Q: What does r2SCAN+rVV10 give for AsGa₃P₂ (No. 119)?
A: The mean atomic volume is 20.9 Å3/atom.

Task: estimate the HSE06 hybrid DFT result for calcium scandium titanium oxide (Ca₃Sc₂Ti₃O₁₂) (No. 230).
Answer: calculated energy band gap 5.76 eV

Q: What does r2SCAN+rVV10 give for ClNbS (No. 160)?
A: The formation enthalpy is -1.46 eV/atom.

Task: estimate the r2SCAN meta-GGA result for barium lanthanum fluoride (BaLaF₅) (No. 160).
Answer: density ρ 5.74 g/cm³ and cohesive energy 5.80 eV/atom

Q: What does DFT (PBEsol) give for neutral antisite Te on the S sublattice (TeS) in Hg₄STe₃ (No. 25) (32-atom cell, from the pure elements) (remark: doubtful)?
A: The formation energy is 0.00 eV.

Q: What does DFT (PBE) give for InAlPSb (P3m1)?
A: The mean atomic volume is 27.9 Å3/atom.

Task: estimate the r2SCAN meta-GGA result for sodium palladium bismuth antimonide (Na₈PdBi₇Sb₂) (No. 6).
Answer: formation enthalpy -0.38 eV/atom

Q: What does DFT (PBE) give for magnesium zinc oxide (MgZn₃O₄) (No. 38) (-3% uniaxial strain along [010]) (remark: doubtful)?
A: The static k value is 8.6.

Q: What does DFT (PBE) give for antiperovskite CCdNi₃ (No. 221)?
A: The electronic density of states near the Fermi level (within about 0.2 eV) is 0.816 states/eV per atom.

Task: estimate the r2SCAN+U result for manganese iron oxide (MnFeO₄) (No. 31).
Answer: formation enthalpy -1.50 eV/atom

Task: estimate the an optimally tuned hybrid (PBE-based) result for BrIn₃Se₃ (No. 156).
Answer: tuned SR EXX fraction 47.2 % and second central moment of the Wannier function used in the tuning procedure 1.70 Å²

Q: What does HSE06 hybrid DFT give for Tl2HfF6 (Fm-3m)?
A: The calculated energy band gap is 6.03 eV.

Task: estimate the DFT-LDA result for intermetallic MnFe (110) (No. 221) (5.8 Å film) (remark: doubtful).
Answer: calculated energy band gap 0.00 eV

Task: estimate the MACE-MPA-0+D3(BJ) (machine-learned potential) result for 1T-Se₂Sn (+1% biaxial strain in the (0001) plane).
Answer: lowest zone-center optical phonon frequency (negative if imaginary) 116.1 1/cm

Q: What does DFT (PBEsol) give for B20 CoSi (No. 198)?
A: The B_0 is 242 GPa.
When it is measured, the bulk modulus is 207 GPa.

Q: What does HSE06 hybrid DFT give for ScInGaN3 (P3m1)?
A: The calculated energy band gap is 2.88 eV.

Q: What does r2SCAN+rVV10 give for beryllium indium telluride (BeIn₂Te₄) (No. 121)?
A: The average electron effective mass is 0.26 m₀.

Task: estimate the PET-OMAD-S (machine-learned potential) result for CaF2 (Fm-3m) (remark: without LO-TO splitting).
Answer: highest phonon wavenumber at q = 0 (without LO–TO splitting) 317 1/cm
In the lab, it shows a highest zone-centre phonon of 323 cm⁻¹ (fluorite, single crystal, 300 K, Raman spectroscopy).

Q: What does MACE-MPA-0 (machine-learned potential) give for intermetallic Au₂AgSn (No. 187)?
A: The stiffness matrix element C11 is 66.15 GPa, the stiffness matrix element C12 is 76.66 GPa, the stiffness matrix element C13 is 61.65 GPa, the stiffness matrix element C33 is 117.9 GPa and the stiffness matrix element C44 is 20.15 GPa.

Task: estimate the PET-OMAD-S (machine-learned potential) result for rock-salt CaSe (Fm-3m) (at 4 GPa).
Answer: isotropic aggregate V_P 5.304 km/s, aggregate shear-wave velocity V_S 3.005 km/s and Debye temperature from elastic wave velocities 347.1 K

Q: What does PET-MAD-S 1.6 (machine-learned potential) give for cesium rubidium tungsten oxide (CsRbW₄O₁₂) (No. 216) (remark: doubtful: the cell and its end members may not have kept one structure)?
A: The ΔH_mix relative to CsW₂O₆ (Fd3̄m) and RbW₂O₆ (Fd3̄m) is 0.131 meV/atom.

Q: What does PET-OMAD-S (machine-learned potential) give for intermetallic LiMg (No. 187)?
A: The isotropic shear modulus μ (Hill approximation) is 12.06 GPa, the VRH-averaged elastic modulus E is 31.02 GPa, the stiffness matrix element C11 is 43.69 GPa, the stiffness matrix element C12 is 26.23 GPa, the stiffness matrix element C13 is 8.16 GPa and the stiffness matrix element C33 is 46.69 GPa.

Task: estimate the r2SCAN meta-GGA result for uranium cobalt arsenide (UCoAs₂) (No. 129).
Answer: density ρ 10.23 g/cm³, energy relative to the most stable decomposition products -2 meV/atom, cohesive energy 4.70 eV/atom and DOS at E_F 0.56 per eV per atom

Q: What does r2SCAN meta-GGA give for intermetallic LiBaBi (No. 194)?
A: The total magnetic moment per atom is 0.00 μ_B/atom.